First-principles data

In experiments on SbPS4 (P-1), the volume is 25.58 Å³/atom (293 K, diffraction). Calculations on SbPS4 (space group C2) with r2SCAN+D4 yield an atomic volume of 24.3 Å³/atom. With PBE+D3(BJ), we obtain for ZnHgI$_{4}$ (space group P$\bar{4}$m2) ((001) biaxial strain, ε = +2.4%) an atomic volume of 38.4 Å³/atom. Calculations on La$_{2}$BrCl$_{2}$ (space group C2/m) with HSEsol yield an atomic volume of 32.8 Å³/atom. Calculations on TlCuHfSe$_{3}$ (space group Cmcm) with r2SCAN+rVV10 yield an atomic volume of 23.2 Å³/atom. As measured, MgS (Fm-3m) has a volume of 17.61 Å³/atom (diffraction). With DFT-PBEsol, we obtain for rock-salt MgS an atomic volume of 17.4 Å³/atom. Measurements on TiIr (P4/mmm) find a volume of 15.21 Å³/atom (diffraction). Calculations on TiIr (space group P4/mmm) with DFT-r2SCAN yield an atomic volume of 14.9 Å³/atom. With DFT-r2SCAN, we obtain for PtRuO4 (space group Cmmm) an atomic volume of 10.7 Å³/atom. With DFT (LDA), we obtain for B2 CoAl (pressurized to 6 GPa) an atomic volume of 10.5 Å³/atom. Calculations on BeH (space group C2/m) with DFT-r2SCAN yield an atomic volume of 7.7 Å³/atom. With DFT-HSE06, we obtain for BiHg$_{2}$BeF$_{7}$ (space group Pc) an atomic volume of 17.3 Å³/atom. Calculations on AlB4O6N (space group F-43m) with DFT-PBE yield an atomic volume of 7.7 Å³/atom. Experimentally, RbAu5 (P6/mmm) has a volume of 21.29 Å³/atom (diffraction). With DFT-r2SCAN, we obtain for RbAu$_{5}$ (space group P6/mmm) an atomic volume of 22.0 Å³/atom. Experimentally, YIr2 (Fd-3m) has a volume of 17.58 Å³/atom (diffraction). With MS2, we obtain for C15 YIr2 (space group Fd-3m) an atomic volume of 17.6 Å³/atom. With B3LYP, we obtain for Cs$_{2}$AlH$_{5}$ (space group P4/mmm) an atomic volume of 20.9 Å³/atom. With DFT (LDA), we obtain for TiTaCN (space group P4/mmm) an atomic volume of 10.0 Å³/atom. When WSe2 (P63/mmc) is measured, the volume is 20.15 Å³/atom (diffraction). Calculations on 3R-WSe$_{2}$ (space group R3m) with vdW-DF2 yield an atomic volume of 23.8 Å³/atom. Calculations on ZrLi (space group Pm$\bar{3}$m) with MACE-MPA-0 (machine-learned potential) yield an atomic volume of 18.8 Å³/atom. Calculations on Li$_{3}$Pd$_{2}$Bi$_{2}$ (space group R3m) with DFT-r2SCAN yield an atomic volume of 18.9 Å³/atom. In the lab, LuSF (R-3m) shows a volume of 18.72 Å³/atom (diffraction). Calculations on LuSF (space group P4/nmm) with DFT-r2SCAN yield an atomic volume of 15.3 Å³/atom. With r2SCAN+rVV10, we obtain for Cs2CuAlCl6 (space group I-42m) an atomic volume of 34.7 Å³/atom. With r2SCAN+rVV10, we obtain for B$_{8}$Se$_{12}$S$_{3}$I$_{6}$ (space group P6$_{3}$/m) an atomic volume of 28.4 Å³/atom. Calculations on KLi$_{2}$FeO$_{4}$ (space group I$\bar{4}$2m) with DFT-PBE yield an atomic volume of 12.8 Å³/atom. Calculations on zinc-blende GaSb (space group F$\bar{4}$3m) ((001) biaxial strain, ε = -3.6%) with PET-MAD-S 1.6 (machine-learned potential) yield an atomic volume of 27.8 Å³/atom. Experiment gives Sn (I41/amd) at ambient pressure a volume of 27.05 Å³/atom (diffraction). Calculations on β-Sn (space group I41/amd) (at 1 GPa) with GFN1-xTB (tight binding) yield an atomic volume of 22.1 Å³/atom.